Simulation summary

Within r2SCAN meta-GGA, TiFeSi [#38] is found to have a calculated band gap of 0.0 eV.

Measurements on SrCuSF (P4/nmm) find a band gap of 3.1 eV. Within HSE06 hybrid DFT, SrCuSF [#129] is found to have a calculated band gap of 2.9 eV.

SrTiIrGa [#216] was studied in HSE06 hybrid DFT, where its calculated band gap equals 1.0 eV.

Within r²SCAN+D3(BJ), C6H9BrN2Se2 [#15] (on the lattice of C6H9BrN2S2) (remark: doubtful: the cell isn't fully relaxed) is found to have a calculated band gap of 2.5 eV.